- CaSc<sub>4</sub>Si<sub>3</sub>O<sub>13</sub> (P6<sub>3</sub>, no. 173): r2SCAN calculated VBM–CBM gap 4.54 eV
- Ba<sub>5</sub>Bi<sub>2</sub>O<sub>2</sub> (P4/mmm, no. 123): TPSSh calculated VBM–CBM gap 0.67 eV
- CH8N10 (P-1): HSE06 calculated VBM–CBM gap 6.25 eV
- Sc2Cd (Cmcm): HSE06 calculated VBM–CBM gap 0.00 eV
- KGd<sub>3</sub>O<sub>2</sub>NBr<sub>3</sub> (Fmmm, no. 69): HSE06 calculated VBM–CBM gap 2.79 eV
- Mg<sub>2</sub>SeBr<sub>2</sub> (P-3m1, no. 164): HSE06 calculated VBM–CBM gap 3.95 eV
- MgMnCoPt (P-42m, no. 111), biaxial ε<sub>∥</sub> = +2%, (100) plane: HSE06 calculated VBM–CBM gap 0.00 eV
- CaLa<sub>2</sub>Mg (P4/mmm, no. 123), at the lattice parameters of CaLa<sub>2</sub>Zn: HSE06 calculated VBM–CBM gap 0.00 eV
- AlRu (P4/mmm): BEEF-vdW calculated VBM–CBM gap 0.00 eV; vs observed: AlRu (Pm-3m): band gap = 0 eV (metallic, no gap)
- Tl<sub>3</sub>HoS<sub>3</sub> (P2<sub>1</sub>/m, no. 11): r2SCAN+rVV10 (remark: 4f levels left out) calculated VBM–CBM gap 1.17 eV
- Mg<sub>2</sub>Al<sub>2</sub>Te<sub>4</sub>Se (P-3m1, no. 164), -0.5% [1-100] uniaxial strain: r2SCAN+D3(BJ) calculated VBM–CBM gap 1.16 eV
- K<sub>3</sub>B<sub>6</sub>O<sub>10</sub>Br (R3m, no. 160): RPBE calculated VBM–CBM gap 5.38 eV